DFT results

When Zn2CrS4 in Fmm2 is calculated with LDA, the maximum spin magnetic moment on a single atom is 1.982 μB.
When CaRuO3 in R-3c is calculated with HSE06 (remark: doubtful), the maximum spin magnetic moment on a single atom is 1.294 μB.
When CaCu₃Sn₄O₁₂ in Im3̄, #204 is calculated with LDA+U, the maximum spin magnetic moment on a single atom is 0.629 μB.
When Sr2RuAlO6 in Fm-3m (+0.5% biaxial strain in the (001) plane) is calculated with MS1 (remark: not the ground state), the maximum spin magnetic moment on a single atom is 1.941 μB, the strain energy per atom is 0.461 meV per atom and the mean in-plane stress σ∥ (positive = tensile) is 1.559 GPa.
When AgFeS2 in I-42d is calculated with vdW-DF-cx, the maximum spin magnetic moment on a single atom is 3.171 μB.
We ran r²SCAN on Mn₂CuGe in P4/mmm, #123 (up-up-down-down antiferromagnetic order) and found that its maximum spin magnetic moment on a single atom is 3.528 μB.
When Cu₂Ti₃O₈ in C2/m, #12 is calculated with HSE06, the maximum spin magnetic moment on a single atom is 0.749 μB.
When spinel CdCr2S4 in Fd-3m is calculated with GGA-PBEsol, the maximum spin magnetic moment on a single atom is 2.878 μB. Experiment gives it an ordered moment of 3 μB (normal cubic spinel, single crystal, for Cr, 2 K, SQUID magnetometry).
When the (001) facet of potassium hexabromoosmate in C2/m, #12 (5.9 Å thick film) is calculated with r²SCAN, the maximum spin magnetic moment on a single atom is 1.408 μB.
We ran mBEEF on Lu₃MoO₆ in R3̄, #148 and found that its maximum spin magnetic moment on a single atom is 2.499 μB.
We ran r2SCAN-L on BaFeRhO₆ in P312, #149 (under 4.5 GPa pressure) (remark: doubtful) and found that its maximum spin magnetic moment on a single atom is 2.012 μB.
We ran optB88-vdW on Fe₂BiNbO₆ in R3, #146 and found that its maximum spin magnetic moment on a single atom is 3.566 μB.
We ran N12-SX on MoN₂F₄ in P1̄, #2 (under 1 GPa pressure) and found that its maximum spin magnetic moment on a single atom is 1.738 μB.
We ran r²SCAN on LiRuF₆ in P312, #149 (biaxially strained by +2.4% in the (0001) plane, cell otherwise fixed) and found that its maximum spin magnetic moment on a single atom is 1.835 μB, its strain energy per atom is 2.946 meV per atom and its mean in-plane stress σ∥ (positive = tensile) is 1.548 GPa.
We ran HSEsol on SmBiO2Br2 in P4mm (1 + 1 superlattice) and found that its maximum spin magnetic moment on a single atom is 4.921 μB.
When Zn₂V₃MnO₈ in R3̄m, #166 ((0001) in-plane biaxial strain of -0.75%) is calculated with HSE06, the maximum spin magnetic moment on a single atom is 4.017 μB.